Simulation summary

With DFT-PBEsol, we obtain for Cu<sub>10</sub>Pd<sub>4</sub>CoFe [C2/m, no. 12] (lattice fixed to that of FeCoPd<sub>4</sub>Ni<sub>10</sub>) an average DOS within approximately ±0.4 eV of the Fermi level of 0.653 states/eV per atom, a near-E<sub>F</sub> spin polarization of -40.10 % and a maximum spin magnetic moment on a single atom of 2.633 Bohr magnetons.

With hybrid DFT (HSE06), we obtain for migration of the sodium interstitial in SiGe [F-43m, no. 216] (ordered zinc-blende, q=+1) an energy barrier for three-dimensional migration of 1.09 eV.

Calculations on NbMgLa<sub>2</sub>O<sub>6</sub> [P2<sub>1</sub>/c, no. 14] with r2SCAN and HSE06 yield a wavenumber of the highest-lying longitudinal polar phonon of 677 1/cm.

With r2SCAN+rVV10, we obtain for MgNaSbTe<sub>3</sub> [P2<sub>1</sub>/m, no. 11] a mean atomic volume of 32.8 A^3/atom.

With DFT (r2SCAN), we obtain for AgPt<sub>8</sub>La<sub>3</sub> [R3m, no. 160] a worst-axis ρ<sub>0λ</sub> of 20.9 ×10⁻¹⁶ Ω m².

Calculations on mobile holes (h⁺) in double perovskite calcium orthotellurate with HSE06 + SOC yield a thermoelectric power (TEP) at 600 K with doping of 1e+18 per cubic centimetre of 828 μV/K, a thermoelectric power (TEP) at 600 K with doping of 1e+19 per cubic centimetre of 630 μV/K, a thermoelectric power (TEP) at 600 K with doping of 1e+20 per cubic centimetre of 431 μV/K and a thermoelectric power (TEP) at 600 K with doping of 1e+21 per cubic centimetre of 233 μV/K.

With DFT (r2SCAN), we obtain for FeCoSn4 [I422] a ρ of 8.58 g/cm^3, an E<sub>hull</sub> (compound itself excluded from the hull) of 213 meV atom⁻¹, an atomization energy per atom of 3.60 eV per atom and a D(E<sub>F</sub>) of 0.43 per eV per atom.

With r2SCAN+U, we obtain for CuGe<sub>7</sub>V<sub>16</sub>O<sub>48</sub> [P-1, no. 2] a ρ of 4.78 g/cm^3 and an E<sub>hull</sub> (compound itself excluded from the hull) of 65 meV atom⁻¹.

With DFT-PBEsol, we obtain for Cd3HgZn2Te6 [P3m1] (remark: doubtful: the gap is so narrow that the bands may be inverted) a hole effective mass m<sub>h</sub>* harmonically averaged over directions of 0.089 m₀.

With r2SCAN+D4, we obtain for C<sub>4</sub>H<sub>10</sub>N<sub>2</sub>O<sub>2</sub> [Pnma, no. 62] ((100) plane strained biaxially by -0.8%) a hole effective mass m<sub>h</sub>* harmonically averaged over directions of 3.243 m₀, an E<sub>strained</sub> − E<sub>unstrained</sub> of 0.164 meV atom⁻¹ and an average in-plane stress (σ<sub>xx</sub> + σ<sub>yy</sub>)/2 (tensile > 0) of -0.294 GPa.

With PBE+D3, we obtain for AsSeI [P2<sub>1</sub>/c, no. 14] an E<sub>form</sub> of -0.17 eV per atom.

Calculations on Mg<sub>2</sub>BaSi<sub>2</sub>O<sub>7</sub> [C2/c, no. 15] with DFT (r2SCAN) yield a theoretical smallest direct band-gap energy E<sub>g</sub>,dir of 5.53 eV.

Calculations on the (110) face of Pd<sub>2</sub>ZrHf<sub>3</sub> [P4mm, no. 99] (4.6 Å slab) with optB88-vdW (remark: doubtful: it includes the strain energy of another functional's geometry) yield a surface energy of 2.03 J/m2.

With DFT (r2SCAN), we obtain for BaAs<sub>3</sub> [P2<sub>1</sub>/c, no. 14] (lattice fixed to that of BaP<sub>3</sub>) an average nearest-neighbor distance of 2.584 Å and a d<sub>avg</sub> (As site to first-shell neighbours) of 2.396 Å.

Calculations on TlCrMoF6 [C2/c] with r2SCAN+U yield an E<sub>hull</sub> of 104 meV atom⁻¹, a ρ of 4.76 g/cm^3 and a formation energy with SOC of -2.518 eV per atom.

Calculations on Pd<sub>20</sub>Er<sub>3</sub>P<sub>6</sub> [Fm-3m, no. 225] with DFT (r2SCAN) yield an Er 5d PDOS at E<sub>F</sub> (states/eV/Er atom) of 0.46, a Pd 4d PDOS at E<sub>F</sub> (states/eV/Pd atom) of 0.27 and a P 3p PDOS at E<sub>F</sub> (states/eV/P atom) of 0.40.

With LAK, we obtain for PbCu2O2 [C2/c] (on the r2SCAN structure) a theoretical smallest direct band-gap energy E<sub>g</sub>,dir of 1.06 eV. In the lab, it shows a band gap of 1.7 eV (powder, optical measurement).

Calculations on NaTlSiO4 [Pnma] with DFT (r2SCAN) yield an E<sub>hull</sub> of 0.0 meV atom⁻¹, an atomization energy per atom of 4.78 eV per atom, a ρ of 5.89 g/cm^3 and a formation energy with SOC of -2.022 eV per atom.

With DFT-PBEsol, we obtain for Al<sub>4</sub>W<sub>3</sub>Nb [Pm, no. 6] a mean atomic volume of 15.5 A^3/atom.

With r2SCAN+rVV10 with HSE06 band edges, we obtain for Ta (110) on Y<sub>2</sub>O<sub>3</sub> (110) an n-type SBH of 1.55 eV.

Calculations on Y2WO6 [P212121] with DFT (r2SCAN) yield an average QTAIM charge of Y of 2.29 e, an average QTAIM charge of W of 3.13 e and an average QTAIM charge of O of -1.28 e.

With DFT (r2SCAN), we obtain for a dilute Ta solute in Sr11Ga4Sn3 [Fm-3m] (remark: it replaces Sr; with a chemical potential of 0.0 eV for the replaced atom) a solution energy E<sub>sol</sub> (elemental solute reference) of 2.55 eV.

Calculations on Sr<sub>2</sub>H<sub>3</sub>Br [P-3m1, no. 164] with DFT (r2SCAN) yield a mean atomic volume of 18.1 A^3/atom.

With r2SCAN+U+rVV10 shifted to the HSE06 gap, we obtain for Mn<sub>2</sub>PbK<sub>3</sub>Cl<sub>9</sub> [P-3m1, no. 164] a photon energy hν at the 1 per micron onset of direct absorption of 4.65 eV, a theoretical blueshift of the absorption onset from the bandgap of 0.08 eV, a photon energy hν at the 10 per micron onset of direct absorption of 4.76 eV, an optical absorption coefficient for vertical transitions at a wavelength of 589 nm of 0.00 per μm and an ideal solar cell efficiency for a 0.5 μm thick absorber with direct absorption only of 0.0 %.